Calculated properties

Pt2TaSi3 (Pmc21); optB88-vdW (remark: doubtful: it includes the strain energy of another functional's geometry); enthalpy of formation: -0.51 eV/atom
Bi2AgMnLi3 (I212121); a study of an altermagnet's splitting in HSE06 (with r2SCAN+rVV10's k-mesh correction); mean AM spin splitting at the HSE06 level: 0.060 eV
tetragonal GeO2, -1.2% strain applied along the [001] axis; DFT-PBEsol; static εr: 14.0 [experimental value: unstrained GeO2 (P42/mnm): static permittivity 14.5 (single crystal, in the basal plane, infrared reflectance)]
Rb2Na3Nb5O15 (R3c); hybrid DFT (HSE06); computed E_gap: 3.86 eV
BaMg2Sb2 (P-3m1); DFT-PBEsol; mean atomic volume: 31.6 Å³/atom [experimental value: volume 31.92 Å³/atom (diffraction)]
WSSe (Pm), 2D sheet, 4-layer; r2SCAN+D3(BJ)-ATM; cleavage energy: 0.35 J m-2
ScCu (Pm-3m), on the lattice of ScAu; SCAN (remark: doubtful); Hill-averaged shear modulus GH: 38.76 GPa; Poisson's ratio (Voigt–Reuss–Hill average): 0.230; longitudinal sound velocity vl (polycrystalline): 4.825 km s⁻¹; speed of sound (shear waves, polycrystal): 2.856 km s⁻¹; θD from elastic constants: 353.2 K
ordered Sn0.25Si0.75 (Fmm2), constrained to the GeSi3 lattice; LAK (remark: doubtful: the k-points may have missed a band edge, or a crossing of bands); computed minimum direct band gap: 0.382 eV
ZnMgSSe (Pmm2); DFT-PBE; electron effective mass: 0.18 m_0
Tl6SBr4 (P4/mnc); r2SCAN+rVV10; mass density: 7.55 g cm⁻³; formation energy with respect to competing phases: -12 meV/atom; cohesive energy Ec: 2.92 eV/atom
AlCuTa2 (P4/mmm); DFT (r2SCAN); in-plane ρλ product: 8.431 10⁻¹⁶ Ω m²; Poisson's ratio (Voigt–Reuss–Hill average): 0.318; longitudinal sound velocity vl (polycrystalline): 4.808 km s⁻¹; speed of sound (shear waves, polycrystal): 2.486 km s⁻¹; θD from elastic constants: 331.2 K
zinc-blende InP, 1.5 GPa; GW (G₀W₀@LDA); computed E_gap: 1.37 eV [experimental value: InP (F-43m) at ambient pressure: band gap 1.34 eV (298 K)]
AuTi3N (Pm-3m); DFT (r2SCAN); maximum atomic magnetic moment μ_max: 0.25 μ_B; spontaneous magnetization: 0.20 T; absolute value of the spin polarization at EF: 64 %; E(lowest non-FM order) − E(FM): 8 meV per magnetic atom
PtLi2H2 (I4/mmm), wavelength: 633, thickness: 10; DFT (r2SCAN); smallest eigenvalue of the plasma frequency tensor: 0.92 eV; ratio of the two largest principal plasma energies (smaller/larger): 1; energy width ΔE of the transparent range above the lowest plasmon resonance: 0.00 eV; optical reflectivity at a wavelength of 633 nm: 66 %; plasmonic quality factor −ε1/ε2 at 633 nm: 3.40; CIE L*: 84
fcc Au; DFT (LDA); B0: 191 GPa [experimental value: bulk modulus 180 GPa (fcc)]
ZnNa2SiS4 (I-4); a fit to the RPA's screening (on r2SCAN's bands); screening parameter μ: 1.20 Å⁻¹
FeCsO2 (I-42d); r2SCAN+U+rVV10; mass density: 5.04 g cm⁻³
MoBTe3 (P-3m1); r2SCAN+D4; electron density-of-states effective mass: 2.79 m_0; minimum interband spacing to the next-higher band over near-edge electron states: 0.00 eV; smallest principal value of the conduction-band effective mass tensor: 0.60 m_0; energy separation to the next conduction band at the CBM: 0.00 eV; m*_DOS,h: 1.30 m_0; minimum splitting between the top two valence bands near the VBM: 0.03 eV
Be2Ir (P-62m); DFT-PBE; enthalpy of formation: -0.29 eV/atom
Ga2Ni2VTi (P63/mmc); DFT-PBE; maximum atomic magnetic moment μ_max: 1.12 μ_B; spontaneous magnetization: 0.00 T; absolute value of the spin polarization at EF: 0.0 %; E(lowest non-FM order) − E(FM): -8 meV per magnetic atom
rhombohedral Al4C3, biaxially strained by -0.5% in the (0001) plane; DFT-PBEsol; mean atomic volume: 11.4 Å³/atom [experimental value: unstrained Al4C3 (R-3m): volume 11.42 Å³/atom (diffraction)]
Zn4CsAs3 (P4/mmm); DFT (r2SCAN); computed smallest direct gap: 0.20 eV
ordered Hf0.25Ti0.75O2 (C2/m), -0.8% strain applied along the [001] axis; HSE06+D3(BJ)-ATM; computed E_gap: 3.43 eV
Ir2KB2 (I4/mmm); DFT-PBE; enthalpy of formation: -0.26 eV/atom